ScInAlN3 (P3m1), +2% uniaxial strain along [0001]
functional: PBEsol
lowest zone-center optical phonon frequency (negative if imaginary): 122.3 cm^-1

B2 PdCu, -2% [110] uniaxial strain
functional: r2SCAN
lowest zone-center optical phonon frequency (negative if imaginary): 205.7 cm^-1

C15 LuRh2
functional: PET-OMAD-S (machine-learned potential)
lowest zone-center optical phonon frequency (negative if imaginary): -33.49 cm^-1

W2BSi (P-6m2, #187)
functional: PBEsol
lowest zone-center optical phonon frequency (negative if imaginary): 149.3 cm^-1
ab-plane electron-phonon resistivity at 300 K: 47.62 μΩ cm
phonon-limited resistivity along the c axis at 300 K: 27.27 μΩ cm
electron-phonon coupling constant λ: 0.795
electronic mean free path at T = 300 K: 2.899 nm

B2 TiRu (Pm-3m, #221), (110) in-plane biaxial strain of +3%
functional: PET-OMat-S (machine-learned potential)
lowest zone-center optical phonon frequency (negative if imaginary): 181.1 cm^-1

HfZr2C2N (P3m1, #156)
functional: PET-OMAD-S (machine-learned potential)
lowest zone-center optical phonon frequency (negative if imaginary): 119.1 cm^-1

B2AsSb (P-4m2, #115)
functional: r2SCAN
lowest zone-center optical phonon frequency (negative if imaginary): 161.2 cm^-1

ScLaO3 (R32, #155)
functional: SevenNet-l3i5 (machine-learned potential)
lowest zone-center optical phonon frequency (negative if imaginary): 100.6 cm^-1

MgCdSe2 (R3m, #160), (10-10) in-plane biaxial strain of -1%
functional: r2SCAN
lowest zone-center optical phonon frequency (negative if imaginary): 43.32 cm^-1
one-third of the trace of the high-frequency dielectric tensor: 5.215
polarization-averaged long-wavelength refractive index: 2.284

Co3Ga2Sn2 (Cm, #8)
functional: SevenNet-l3i5 (machine-learned potential)
lowest zone-center optical phonon frequency (negative if imaginary): 79.46 cm^-1

infinite-layer CaCuO2, at 5 gigapascals
functional: r2SCAN
lowest zone-center optical phonon frequency (negative if imaginary): 155.3 cm^-1

β′-AuZn, +1% [111] uniaxial strain
functional: MACE-MPA-0 (machine-learned potential)
lowest zone-center optical phonon frequency (negative if imaginary): 116.4 cm^-1

hcp elemental cadmium (P63/mmc, #194), +1.5% shear deformation between [0001] and [11-20]
functional: PET-OMat-S (machine-learned potential)
lowest zone-center optical phonon frequency (negative if imaginary): 33.88 cm^-1

α-germanium(II) telluride (R3m, #160), (0001) in-plane biaxial strain of -1%
functional: r2SCAN
lowest zone-center optical phonon frequency (negative if imaginary): 114.7 cm^-1

Na3As-type trilithium phosphide, +2% equibiaxial strain in (0001), other strain components zero
functional: PBEsol
lowest zone-center optical phonon frequency (negative if imaginary): 127.0 cm^-1

LiC (Immm, #71), at 4 gigapascals
functional: PBEsol
lowest zone-center optical phonon frequency (negative if imaginary): 306.2 cm^-1

PtCuAl2 (P-6m2)
functional: vdW-DF-C09
lowest zone-center optical phonon frequency (negative if imaginary): 84.37 cm^-1

MgZnTe2 (P3m1), +4.5% biaxial strain in the (11-20) plane
functional: PBEsol
lowest zone-center optical phonon frequency (negative if imaginary): 43.04 cm^-1

GaAl2P2As (I-4m2)
functional: PET-OMat-S+D3(BJ) (machine-learned potential)
lowest zone-center optical phonon frequency (negative if imaginary): 90.65 cm^-1
directionally averaged lattice thermal conductivity κL at 300 K: 41.87 W m⁻¹ K⁻¹
basal-plane (⊥ c) lattice thermal conductivity at T = 300 K: 46.73 W m⁻¹ K⁻¹
isotropic average of the lattice thermal conductivity tensor at 300 K in the absence of isotopic disorder: 42.74 W m⁻¹ K⁻¹

Hf2MoTiN4 (I4/mmm)
functional: PET-OMat-S (machine-learned potential)
lowest zone-center optical phonon frequency (negative if imaginary): -178.9 cm^-1

beta-beryllium monoxide
functional: PBEsol
lowest zone-center optical phonon frequency (negative if imaginary): 180.9 cm^-1
directionally averaged lattice thermal conductivity κL at 300 K: 212.2 W m⁻¹ K⁻¹
basal-plane (⊥ c) lattice thermal conductivity at T = 300 K: 167.6 W m⁻¹ K⁻¹
κL,c(300 K): 301.4 W m⁻¹ K⁻¹
isotropic average of the lattice thermal conductivity tensor at 300 K in the absence of isotopic disorder: 214.2 W m⁻¹ K⁻¹
lab value: BeO (P63mc): thermal conductivity = 370 W/(m K) (300 K), thermal conductivity = 2.5 W/(cm K) (approximate); BeO (bromellite, P63mc): thermal conductivity = 370 W/(m K) (in the basal plane)

LaCo2B2 (I4/mmm, #139)
functional: CHGNet 0.3.0 (machine-learned potential)
lowest zone-center optical phonon frequency (negative if imaginary): 76.90 cm^-1

ScInN2 (P4/mmm, #123)
functional: PBEsol
lowest zone-center optical phonon frequency (negative if imaginary): 151.0 cm^-1

bismuth oxyselenide (Bi2O2Se) (I4/mmm, #139), -2.4% [001] uniaxial strain
functional: PBEsol+D3(BJ)
lowest zone-center optical phonon frequency (negative if imaginary): 76.87 cm^-1

IrCuAl2 (P4/mmm, #123), lattice parameters set to NiCuAl2 values
functional: PET-OMAD-S (machine-learned potential)
lowest zone-center optical phonon frequency (negative if imaginary): 143.8 cm^-1

diplatinum silicide (Pt2Si) (I4/mmm, #139)
functional: PBEsol
lowest zone-center optical phonon frequency (negative if imaginary): 137.4 cm^-1
ab-plane electron-phonon resistivity at 300 K: 4.701 μΩ cm
phonon-limited resistivity along the c axis at 300 K: 3.506 μΩ cm
electron-phonon coupling constant λ: 0.264
electronic mean free path at T = 300 K: 35.94 nm
lab value: Pt2Si (I4/mmm): resistivity = 35.2 μΩ cm (film, 295 K, four-point probe)

anti-NiAs-type niobium(III) nitride, (0001) in-plane biaxial strain of +2%
functional: r2SCAN
lowest zone-center optical phonon frequency (negative if imaginary): 153.1 cm^-1
ab-plane electron-phonon resistivity at 300 K: 20.70 μΩ cm
phonon-limited resistivity along the c axis at 300 K: 16.12 μΩ cm
electron-phonon coupling constant λ: 0.213
electronic mean free path at T = 300 K: 13.35 nm
lab value: unstrained NbN (Fm-3m): electron–phonon coupling constant = 0.906 (by McMillan's formula); unstrained NbN (cubic, Fm-3m): resistivity = 58 μΩ cm

MgNiAs (F-43m, #216)
functional: LDA
lowest zone-center optical phonon frequency (negative if imaginary): 183.1 cm^-1

In2GaSbN4 (Cm)
functional: PET-OMat-S (machine-learned potential)
lowest zone-center optical phonon frequency (negative if imaginary): 49.28 cm^-1

NiCuAl (P3m1)
functional: r2SCAN
lowest zone-center optical phonon frequency (negative if imaginary): 109.4 cm^-1

KSnP (P63mc, #186), lattice parameters set to KSnAs values
functional: PET-OMAD-S+D3(BJ) (machine-learned potential)
lowest zone-center optical phonon frequency (negative if imaginary): 42.89 cm^-1

Ta3HfC4 (Pm-3m, #221)
functional: PBEsol
lowest zone-center optical phonon frequency (negative if imaginary): 152.3 cm^-1